Calculations on Cl1 Rh1 Te1 (space group Pmmn) with r2SCAN+rVV10 yield a theoretical band gap E_g of 0.00 eV. Experiment gives Cl1 Rh1 Te1 (Cm) a band gap of 0.7 eV (295 K, transmission EELS onset). Calculations on TaV2B6 (space group R-3m) with PET-OMAD-S (machine-learned potential) yield a volume of 8.2 Å³/atom. Calculations on Cu1 Na1 Te1 (space group P63/mmc) with r2SCAN+rVV10 yield an E_form of -0.57 eV/atom. With r²SCAN, we obtain for hexagonal elpasolite Cs2NaGaF6 a net magnetic moment μ of 0.00 Bohr magnetons per atom. With r²SCAN, we obtain for Al1 K1 Mg2 S4 (space group I-42m) a ρ_calc of 2.18 g cm⁻³ and an E_coh of 3.96 eV/atom. Calculations on Ti3Al (space group P63/mmc) (at 3 GPa) with GGA-PBEsol yield a relative change in volume ΔV/V_0 of -2.331 %. With GGA-PBEsol, we obtain for nickeline (NiAs) (space group P63/mmc) an E_form of -0.33 eV/atom. As measured, it has a formation enthalpy of -72 kJ/mol (hexagonal, 298 K). With HSE06@PBE, we obtain for 2H-SiGe (biaxially strained by -0.8% in the (0001) plane) a theoretical band gap E_g of 0.95 eV. When Si0.5Ge0.5 (alloy, amorphous) is measured, the optical gap is 1.45 eV (film, hydrogenated a-Si,Ge:H, about 50 at.% Ge, glow discharge, Tauc plot). With r²SCAN, we obtain for Cl3 H4 P1 V1 (space group P63mc) a ρ_calc of 2.14 g cm⁻³, an energy relative to the most stable decomposition products of -4 meV/atom and an E_coh of 3.14 eV/atom. Calculations on Hg1 Ni3 S2 Sn1 (space group R-3m) with phonons alone in PBEsol, at 300 K yield an electron λ_mfp(300 K) of 9.3 nm. With r2SCAN+rVV10, we obtain for L21 TiMnRh2 a max. atomic moment of 3.97 μB, a μ_0M of 1.01 T, an absolute value of the spin polarization at E_F of 21 % and an energy of the lowest non-ferromagnetic order relative to the ferromagnetic state of 84 meV per magnetic atom. With r2SCAN+U, we obtain for Fe2 O3 (space group P-1) an E_form of -1.64 eV/atom. Measurements on Fe2 O3 (haematite, R-3c) find a formation enthalpy of -824.2 kJ/mol (298.15 K). With r2SCAN, we obtain for Cu2O, doped with 10^15 cm⁻³ N, grown at 600 °C with anion share 0 (remark: in holes, at the solubility limit) a log10 of the doping limit in cm⁻³ of 19.14. Calculations on B2 Ba2 S6 Sn1 (space group P-3) with r²SCAN yield an E_form of -1.18 eV/atom. With LDA, we obtain for a (130) slab of Na1 Pd4 Sr1 (space group Cmmm) an E_surf of 1.18 J m-2. With PBEsol+DMFT at 600 K with a fixed double counting, paramagnetic, we obtain for Li1 Mn1 Ni1 Si1 (space group F-43m) (double counting: fixed, kelvin: 600) a paramagnetic DMFT band gap of 0.0 eV, a maximum persistent local moment μ_loc (one Cartesian component, paramagnetic DMFT) of 3.4 μB and a largest single-axis instantaneous local moment from dynamical mean-field theory of 3.56 μB. With r²SCAN, we obtain for Li1 Na1 O1 (space group F-43m) (remark: doubtful: it includes the strain energy of another functional's geometry) a formation energy referenced to the Fm-3m phases of Li2O and Na2O of 142.4 meV/atom. Calculations on O2 Sc2 Se1 (space group P-3m1) with r²SCAN yield an E_form of -3.22 eV/atom. Calculations on B2 N1 P1 (space group P-4m2) (uniaxial strain ε = +1.5% along [001]) with GGA-PBEsol yield an elastic stiffness c33 of 502.4 GPa, an elastic stiffness c44 of 240.1 GPa, an elastic strain energy of 2.708 meV/atom, a uniaxial stress (+ tensile, − compressive) of 6.836 GPa, a VRH Poisson's ratio of 0.141 and a v_L (polycrystal) of 12.60 km s⁻¹. Calculations on Cl1 Cu6 Gd1 O8 (space group Fm-3m) with r²SCAN yield a ρ_calc of 5.96 g cm⁻³, an energy relative to the most stable decomposition products of -11 meV/atom, an E_coh of 4.46 eV/atom and a density of states at the Fermi level of 0.20 per eV per atom. Calculations on β1-NiZn (space group P4/mmm) (element: Zn) with PBEsol, harmonic yield a minimum PBEsol ω_opt at Γ (< 0 if imaginary) of 224 cm^-1, a PBEsol wavenumber of the highest mode at q = 0 with no LO-TO correction of 267 cm^-1, a PBEsol-calculated frequency of the lowest-lying cell-doubling phonon (negative for an unstable mode) of 67 cm^-1, a PBEsol frequency of the most unstable phonon mode (negative, or 0 if no mode is unstable) of 0 cm^-1, a PBEsol highest phonon frequency ω_max of 279 cm^-1 and an average phonon frequency (PBEsol) of 184 cm^-1. With GLLB-SC, we obtain for F1 N1 Si1 (space group Pca21) a theoretical offset of the lowest direct bandgap above the fundamental bandgap with the GLLB-SC functional of 0.15 eV. With the learned potential PET-MAD, at its own relaxed structure and not DFT's, we obtain for KPaOF4 (space group Cmmm) a MLIP-relaxed volume of 22.24 Å³/atom, a formation energy from a machine learning potential at its own optimized geometries of -3.780 eV/atom and a ΔE_MLIP vs. competing phases (all phases MLIP-relaxed) of 75 meV/atom. Calculations on Mn2 O3 (space group R-3) with HSE yield a net magnetic moment μ of 0.00 Bohr magnetons per atom.